{"formula": "Ti2SnC MAX phase", "xc": "r²SCAN, at 300 K with vibrations", "volume [Å³/atom]": 15.0}
{"formula": "In6N4PAs", "sg": "P3m1", "xc": "PBEsol", "volume [Å³/atom]": 18.7}
{"formula": "Ba2Au6ZnSn", "sg": "C2/m, no. 12", "xc": "r²SCAN", "volume [Å³/atom]": 25.9}
{"formula": "Rb3V2Cl9", "sg": "P63/mmc", "xc": "r²SCAN+U+rVV10", "volume [Å³/atom]": 26.2}
{"formula": "hexagonal perovskite BaNiO3", "xc": "r²SCAN+rVV10", "volume [Å³/atom]": 13.0, "measured": "volume = 13.20 Å³/atom (diffraction)"}
{"formula": "Y3NTe3", "sg": "P2_1/c, no. 14", "xc": "r²SCAN+rVV10", "volume [Å³/atom]": 28.1}
{"formula": "NaCd2GaO4", "sg": "I-42m, no. 121", "xc": "LDA", "volume [Å³/atom]": 14.1}
{"formula": "alpha-ThC2", "xc": "r²SCAN+D4", "volume [Å³/atom]": 15.5, "measured": "volume = 14.69 Å³/atom (diffraction)"}
{"formula": "La6AlTe2", "sg": "P-62m, no. 189", "xc": "r²SCAN+rVV10", "volume [Å³/atom]": 32.2}
{"formula": "BaSrAgAu", "sg": "F-43m, no. 216", "xc": "r²SCAN", "volume [Å³/atom]": 30.7}
{"formula": "Li6AsS5I", "sg": "Cc, no. 9", "xc": "r²SCAN", "volume [Å³/atom]": 20.6}
{"formula": "Ca3Be2Cu2As4", "sg": "P-3m1, no. 164", "xc": "r²SCAN", "volume [Å³/atom]": 19.1}
{"formula": "TiFeCoSi", "sg": "F-43m", "xc": "r²SCAN", "volume [Å³/atom]": 11.5}
{"formula": "KBaFeF6", "sg": "P312, no. 149", "xc": "r²SCAN+U", "volume [Å³/atom]": 18.1}
{"formula": "Tm5Os4Ge10", "sg": "P4/mbm, no. 127", "xc": "r²SCAN", "volume [Å³/atom]": 18.8}
{"formula": "Ga4BAs5", "sg": "I-4", "xc": "GFN1-xTB (tight binding)", "volume [Å³/atom]": 21.3}
{"formula": "H8N2IBr", "sg": "P4mm", "xc": "HSE06+D3", "volume [Å³/atom]": 12.7}
{"formula": "RbPbBr3", "sg": "R-3c, no. 167", "xc": "HSE06", "volume [Å³/atom]": 40.0}
{"formula": "RbLiSeO4", "sg": "F-43m, no. 216", "xc": "MACE-MPA-0+D3(BJ) (machine-learned potential)", "volume [Å³/atom]": 19.0}
{"formula": "MnC10O2N8H8", "sg": "P-1, no. 2", "xc": "r²SCAN+rVV10", "volume [Å³/atom]": 10.6, "measured": "volume = 11.47 Å³/atom (293 K, diffraction)"}
{"formula": "NaLa5Te8", "sg": "I-4", "xc": "HSE06", "volume [Å³/atom]": 32.3}
{"formula": "V1.5Ti0.5AlC", "sg": "P6_3/mmc, no. 194", "case": "random solid solution", "xc": "r²SCAN", "volume [Å³/atom]": 12.2}
{"formula": "Hf2S", "sg": "P6_3/mmc, no. 194", "case": "under biaxial strain of -1.5% in the (0001) plane", "xc": "r²SCAN", "volume [Å³/atom]": 19.0}
{"formula": "CsRb3AuBr3", "sg": "Amm2, no. 38", "xc": "r²SCAN", "volume [Å³/atom]": 43.5}
{"formula": "Ni5Pt7", "sg": "P-1, no. 2", "xc": "r²SCAN", "volume [Å³/atom]": 13.6}
{"formula": "Mo2O3", "sg": "Pbcn", "xc": "HSE06", "volume [Å³/atom]": 10.6}
{"formula": "ZrNbAl6", "sg": "P4/mmm, no. 123", "xc": "r²SCAN", "volume [Å³/atom]": 16.6}
{"formula": "SrPd2Al10", "sg": "Cmcm", "xc": "r²SCAN", "volume [Å³/atom]": 17.1}
{"formula": "CaPtAs2O8", "sg": "C2/m, no. 12", "xc": "SevenNet-l3i5+D3(BJ) (machine-learned potential)", "volume [Å³/atom]": 13.2}
{"formula": "Y8IrGe3Te4", "sg": "R-3m", "xc": "r²SCAN+rVV10", "volume [Å³/atom]": 27.1}
{"formula": "LiV6OF23", "sg": "Cm, no. 8", "xc": "r²SCAN+U+rVV10", "volume [Å³/atom]": 11.3}
{"formula": "Sc2AlC", "sg": "P63/mmc", "case": "no spin", "xc": "r²SCAN", "volume [Å³/atom]": 17.6}